Simulation summary

Compound	Space group	System	Functional	Result	measured
GaAl₃B₂As₆	P3m1, no. 156	-	DFT (r2SCAN)	theoretical smallest direct gap 0.461 eV	-
hexagonal LiO	P63/mmc	-1% biaxial strain in the (11-20) plane	hybrid DFT (HSE06)	theoretical smallest direct gap 4.513 eV	unstrained LiO (P63/mmc): optical gap 3.0 eV (powder, 295 K, UV/Vis diffuse reflectance)
Li2CsICl2	I-42m	-	hybrid DFT (HSE06)	theoretical smallest direct gap 5.624 eV	-
cubic perovskite potassium niobate	-	external pressure of 8 GPa	MVS	theoretical smallest direct gap 2.838 eV	-
O3-NaRhO₂	R3̄m, no. 166	-	DFT-PBEsol	theoretical smallest direct gap 1.367 eV	band gap 1.8 eV (298 K, UV-vis diffuse reflectance)
LaO₂	C2/m, no. 12	-	HSE12	theoretical smallest direct gap 5.888 eV	-
ilmenite-type zinc metastannate	-	+2.4% axial strain in the [0001] direction	HISS	theoretical smallest direct gap 4.670 eV; energy relative to the unstrained cell 3.989 meV/atom; uniaxial stress, positive in tension 4.732 GPa	unstrained ZnSnO3 (R-3): optical gap 3.7 eV (at an unstated temperature, by optical absorption)
In₃Y₄BN₈	P3m1, no. 156	external pressure of 10 GPa	hybrid DFT (HSE06)	theoretical smallest direct gap 1.359 eV	-
indium oxide	P6₃/mmc, no. 194	-	DFT (LDA)	theoretical smallest direct gap 1.225 eV	In2O3 (cubic, Ia-3): band gap 2.8 eV
Bi₄Sc₄Se₈TeS₃	Pm, no. 6	cell parameters taken from Bi₄As₄Se₈TeS₃	HSE06+D3(BJ)	theoretical smallest direct gap 1.289 eV	-
InGaS3	P61	-4.5% uniaxial strain along [0001]	hybrid DFT (HSE06)	theoretical smallest direct gap 3.332 eV; energy relative to the unstrained cell 8.799 meV/atom; uniaxial stress, positive in tension -2.413 GPa	unstrained InGaS3 (P61): band gap 2.73 eV (imaging spectroscopic ellipsometry)
strontium pyrotantalate(110) surface	C2/m, no. 12	slab thickness = 16.7 Å	r2SCAN+D3(BJ)	theoretical smallest direct gap 4.585 eV	bulk Sr2Ta2O7 (Cmcm): band gap 4.6 eV (powder)
YWN3	P21/m	-	DFT (LDA)	theoretical smallest direct gap 1.331 eV	-
GaBrI₂	P1̄, no. 2	external pressure of 8 GPa	r2SCAN+D4	theoretical smallest direct gap 1.738 eV	-
InSbSSe2	P3m1	+1.5% shear strain between [11-20] and [1-100]	HSE06+D3(BJ)	theoretical smallest direct gap 0.726 eV; energy relative to the unstrained cell 0.447 meV/atom; shear stress 0.393 GPa	-
XeCl₄	I4/m, no. 87	external pressure of 4 GPa	RS-DDH+SOC	theoretical smallest direct gap 4.077 eV	-
monoclinic gallium(III) sulfide	Cc, no. 9	-	DFT (LDA)	theoretical smallest direct gap 1.731 eV	band gap 2.8 eV
MgLaNO(100) surface	Pca2₁, no. 29	slab thickness = 11.4 Å	hybrid DFT (HSE06)	theoretical smallest direct gap 2.524 eV	-
strontium hexafluorotitanate	R3̄m, no. 166	(0001) in-plane biaxial strain of -2.25%, no out-of-plane cell relaxation	SOGGA	theoretical smallest direct gap 4.435 eV	-
ordered Hf₀.₇₅Ti₀.₂₅O₂	C2/m, no. 12	(001)-plane biaxial strain: -2.4%	DFT (LDA)	theoretical smallest direct gap 2.626 eV	-
Mg₂NiPdO₆	R3, no. 146	-	hybrid DFT (HSE06)	theoretical smallest direct gap 2.953 eV	-
In₆AlSb₇	R3m, no. 160	-	r2SCAN50	theoretical smallest direct gap 2.225 eV	-
In₃GaAl₂P₆	P4̄m2, no. 115	-	PBE0+SOC	theoretical smallest direct gap 2.875 eV	-
Hg₃Pb₂Se₅	R3m, no. 160	-	r2SCANh	theoretical smallest direct gap 0.645 eV	-
Sr2MgP2	Cmc21	-	EV93	theoretical smallest direct gap 1.808 eV	-
SnGe₅(010) surface	P2₁/m, no. 11	8.2 Å slab, dangling bonds saturated with H	MS0	theoretical smallest direct gap 1.438 eV	-
HgGa₄Sb₄Te	R3m, no. 160	uniaxial [112̄0] strain of +2%, laterally clamped	hybrid DFT (HSE06)	theoretical smallest direct gap 0.328 eV; energy relative to the unstrained cell 3.553 meV/atom; uniaxial stress, positive in tension 1.860 GPa	-
zincblende gallium nitride	-	+1.5% axial strain in the [111] direction	r2SCAN+D3(BJ)	theoretical smallest direct gap 2.179 eV	unstrained GaN (cubic, F-43m): band gap 3.3 eV
NaCa₃Bi₂H	Immm, no. 71	-	HISS+SOC	theoretical smallest direct gap 1.641 eV	-
tellurium disulfide	R3̄m, no. 166	-	DFT (LDA)	theoretical smallest direct gap 0.582 eV	-
AgMg₂GaS₄	I4̄2m, no. 121	cell parameters taken from AgCd₂GaS₄	WC	theoretical smallest direct gap 1.779 eV	-
Na₂CuAs	Cmcm, no. 63	uniaxial [001] strain of +2%, laterally clamped	hybrid DFT (HSE06)	theoretical smallest direct gap 1.333 eV; energy relative to the unstrained cell 1.533 meV/atom; uniaxial stress, positive in tension 1.124 GPa	-